Simulation summary

1. monoclinic GaYBaS4 (No. 11): r²SCAN+rVV10 band gap pressure coefficient -49.0 meV/GPa, computed dE_g/d ln V 2.14 eV, computed direct band gap deformation potential ∂Eg,dir/∂ln V 0.56 eV, bulk modulus −V(∂P/∂V) 43.7 GPa
2. triclinic Al2ZnTe2Se2 (No. 1): r²SCAN+rVV10 band gap pressure coefficient 87.9 meV/GPa, computed dE_g/d ln V -3.61 eV, computed direct band gap deformation potential ∂Eg,dir/∂ln V -3.64 eV, bulk modulus −V(∂P/∂V) 41.1 GPa
3. orthorhombic HfInCuS4 (No. 74): r2SCAN meta-GGA band gap pressure coefficient -19.9 meV/GPa, computed dE_g/d ln V 1.64 eV, computed direct band gap deformation potential ∂Eg,dir/∂ln V 1.64 eV, bulk modulus −V(∂P/∂V) 82.4 GPa
4. cubic CsClO4 (F-43m): r2SCAN meta-GGA band gap pressure coefficient 154 meV/GPa, computed dE_g/d ln V -2.11 eV, computed direct band gap deformation potential ∂Eg,dir/∂ln V -2.12 eV, bulk modulus −V(∂P/∂V) 13.6 GPa [measured: CsClO4 (Pnma): bulk modulus 15 GPa]
5. tetragonal Y2Ba3O6 (No. 139): r2SCAN meta-GGA band gap pressure coefficient 33.3 meV/GPa, computed dE_g/d ln V -3.03 eV, computed direct band gap deformation potential ∂Eg,dir/∂ln V -3.03 eV, bulk modulus −V(∂P/∂V) 90.8 GPa
6. orthorhombic AgYCaTe3 (No. 62): r²SCAN+rVV10 band gap pressure coefficient -34.4 meV/GPa, computed dE_g/d ln V 1.39 eV, computed direct band gap deformation potential ∂Eg,dir/∂ln V 1.39 eV, bulk modulus −V(∂P/∂V) 40.5 GPa
7. monoclinic CsTmSeO3Cl2 (No. 14): r2SCAN meta-GGA (remark: 4f levels left out) band gap pressure coefficient -52.6 meV/GPa, computed dE_g/d ln V 1.11 eV, computed direct band gap deformation potential ∂Eg,dir/∂ln V 1.00 eV, bulk modulus −V(∂P/∂V) 21.1 GPa
8. monoclinic HfTe5 (No. 8): r²SCAN+rVV10 band gap pressure coefficient -115 meV/GPa, computed dE_g/d ln V 2.30 eV, computed direct band gap deformation potential ∂Eg,dir/∂ln V -0.05 eV, bulk modulus −V(∂P/∂V) 20.0 GPa
9. Y2MnO2Se2 (P-4m2): r2SCAN meta-GGA band gap pressure coefficient -3.2 meV/GPa, computed dE_g/d ln V 0.24 eV, computed direct band gap deformation potential ∂Eg,dir/∂ln V 0.64 eV, d(log moment)/d(log volume) 0.26, bulk modulus −V(∂P/∂V) 76.0 GPa
10. rhombohedral Cr2Ca6N6H (No. 148): r2SCAN meta-GGA band gap pressure coefficient -16.3 meV/GPa, computed dE_g/d ln V 1.54 eV, computed direct band gap deformation potential ∂Eg,dir/∂ln V 0.81 eV, d(log moment)/d(log volume) 3.91, bulk modulus −V(∂P/∂V) 94.5 GPa
11. SrCuO2 (Cmcm): r2SCAN meta-GGA band gap pressure coefficient 1.5 meV/GPa, computed dE_g/d ln V -0.14 eV, computed direct band gap deformation potential ∂Eg,dir/∂ln V -0.24 eV, d(log moment)/d(log volume) -0.02, bulk modulus −V(∂P/∂V) 91.5 GPa
12. rhombohedral VKCs2F6 (No. 166): r²SCAN+U band gap pressure coefficient -10.3 meV/GPa, computed dE_g/d ln V 0.42 eV, computed direct band gap deformation potential ∂Eg,dir/∂ln V 0.30 eV, d(log moment)/d(log volume) 0.02, bulk modulus −V(∂P/∂V) 40.2 GPa
13. hexagonal Sn3Mg2O8 (No. 186): r2SCAN meta-GGA band gap pressure coefficient 47.2 meV/GPa, computed dE_g/d ln V -5.72 eV, computed direct band gap deformation potential ∂Eg,dir/∂ln V -5.72 eV, bulk modulus −V(∂P/∂V) 121 GPa
14. monoclinic GaNa3S3 (No. 14): r2SCAN meta-GGA band gap pressure coefficient 124 meV/GPa, computed dE_g/d ln V -3.48 eV, computed direct band gap deformation potential ∂Eg,dir/∂ln V -3.11 eV, bulk modulus −V(∂P/∂V) 28.0 GPa
15. MgNiAl4O8 (R3m): r²SCAN+U band gap pressure coefficient 27.7 meV/GPa, computed dE_g/d ln V -5.77 eV, computed direct band gap deformation potential ∂Eg,dir/∂ln V -5.72 eV, d(log moment)/d(log volume) 0.01, bulk modulus −V(∂P/∂V) 208 GPa
16. Ca2InMoO6 (C2/m): r²SCAN+U band gap pressure coefficient -0.7 meV/GPa, computed dE_g/d ln V 0.10 eV, computed direct band gap deformation potential ∂Eg,dir/∂ln V 0.35 eV, d(log moment)/d(log volume) 0.36, bulk modulus −V(∂P/∂V) 157 GPa
17. monoclinic TiS2O6 (No. 14): r²SCAN+U band gap pressure coefficient -76.5 meV/GPa, computed dE_g/d ln V 2.05 eV, computed direct band gap deformation potential ∂Eg,dir/∂ln V 2.23 eV, bulk modulus −V(∂P/∂V) 26.8 GPa
18. α-SbO2: r2SCAN meta-GGA band gap pressure coefficient 40.7 meV/GPa, computed dE_g/d ln V -4.33 eV, computed direct band gap deformation potential ∂Eg,dir/∂ln V -4.53 eV, bulk modulus −V(∂P/∂V) 107 GPa [measured: bulk modulus 143 GPa (α)]
19. VRhSn (F-43m): r2SCAN meta-GGA band gap pressure coefficient 0.1 meV/GPa, computed dE_g/d ln V -0.02 eV, computed direct band gap deformation potential ∂Eg,dir/∂ln V -0.39 eV, bulk modulus −V(∂P/∂V) 162 GPa
20. hexagonal Cs2Mo3O12Se (No. 173): r2SCAN meta-GGA band gap pressure coefficient -12.0 meV/GPa, computed dE_g/d ln V 0.43 eV, computed direct band gap deformation potential ∂Eg,dir/∂ln V 0.42 eV, bulk modulus −V(∂P/∂V) 36.0 GPa
21. monoclinic SrSeO3 (No. 11): r2SCAN meta-GGA band gap pressure coefficient -22.8 meV/GPa, computed dE_g/d ln V 1.26 eV, computed direct band gap deformation potential ∂Eg,dir/∂ln V 1.26 eV, bulk modulus −V(∂P/∂V) 55.2 GPa
22. rhombohedral CoCuO3 (No. 148): r²SCAN+U band gap pressure coefficient 0.4 meV/GPa, computed dE_g/d ln V -0.08 eV, computed direct band gap deformation potential ∂Eg,dir/∂ln V -0.28 eV, d(log moment)/d(log volume) 0.94, bulk modulus −V(∂P/∂V) 227 GPa
23. orthorhombic Li2O2 (No. 62): r2SCAN meta-GGA band gap pressure coefficient 5.7 meV/GPa, computed dE_g/d ln V -0.47 eV, computed direct band gap deformation potential ∂Eg,dir/∂ln V -1.88 eV, bulk modulus −V(∂P/∂V) 81.6 GPa [measured: Li2O2 (P63/mmc): bulk modulus 94.77 GPa (powder, synchrotron XRD in a diamond anvil cell to 57 GPa)]
24. orthorhombic VCrY2O8 (No. 22): r²SCAN+U band gap pressure coefficient 2.0 meV/GPa, computed dE_g/d ln V -0.27 eV, computed direct band gap deformation potential ∂Eg,dir/∂ln V 0.03 eV, d(log moment)/d(log volume) 0.37, bulk modulus −V(∂P/∂V) 135 GPa